Computed values

Li5P3Th (space group Cmcm, #63) by r2SCAN -> field gradient Vzz (Th) -38.9 ×10²¹ V/m², field gradient's asymmetry (Th) 0.63, quadrupole coupling size (Th) 2923 MHz, highest NQR line (Th) 822 MHz
C16H16S2 (space group P21/c, #14) by r²SCAN+rVV10 shifted to the HSE06 gap -> refractive index at long wavelengths 1.85, electronic permittivity 3.41, refractive index at 589 nm 1.91, birefringence at long wavelengths 0.218, birefringence at 589 nm 0.261, Abbe number 16
O10Sn2Ti3 (space group Cmm2, #35) by r2SCAN -> mean electron mass 1.20 m_e
NaHSO4 (space group P21/c) by r2SCAN -> distance to the next valence band 0.00 eV
rocksaline MgN2W, +1% biaxial strain in the (0001) plane by HSE06 -> volume 9.8 Å³/atom
CuGaSe4Sn (space group I-4, #82) by strained cells' levels (r²SCAN, without spin-orbit coupling) -> holes' deformation potential 1.3 eV
W3V (space group Cmcm) by vdW-DF-C09 -> density of states within about 0.2 eV of the Fermi level 0.400 states/eV per atom
GeMnRu2 (space group Fm-3m, #225) by r²SCAN+D4 -> spin moment of Mn 3.36 μB; vs experimental value: ordered moment = 3.8 μB (for Mn, neutron diffraction)
amorphous 67HfO2-25ZrO2-8ZnO (mol%) by r²SCAN with HSE06's shift (remark: a learned potential made the glass) -> calculated Tauc gap 5.239 eV, refractive index at 633 nm 2.108
Li2MgO4Zr (space group I-4m2, #119) by HSE06 -> calculated band gap 4.71 eV
InTaV (space group Imma, #74) by HSE06 -> energy of formation 0.20 eV/atom
Au2CuZn4 (space group R-3m, #166) by r2SCAN -> elastic constant (C11) 151 GPa, elastic constant (C12) 116 GPa, elastic constant (C13) 88.7 GPa, elastic constant (C33) 148 GPa, elastic constant (C44) 15.5 GPa, elastic constant (C14) -11.2 GPa
MnSb3 (space group Pnma, #62), 121Sb Mössbauer spectrum by r2SCAN -> mean isomer shift against InSb -1.40 mm/s
NSc2Sn (space group R-3m, #166) by r2SCAN -> reflectance (450 nm) 45 %, reflectance (550 nm) 52 %, reflectance (633 nm) 53 %, reflectance (650 nm) 53 %
Cl6Cs2Se (space group Fm-3m, #225) by r²SCAN+rVV10 -> nearest neighbours (Se–Cl) 2.42 Å, nearest neighbours (Cs–Cl) 3.61 Å
Cu5Si (space group P-62m, #189) by r²SCAN with the coupling to phonons -> Sommerfeld coefficient γ in r2SCAN, with any correction for spin-orbit coupling 5.82 mJ/(mol K²)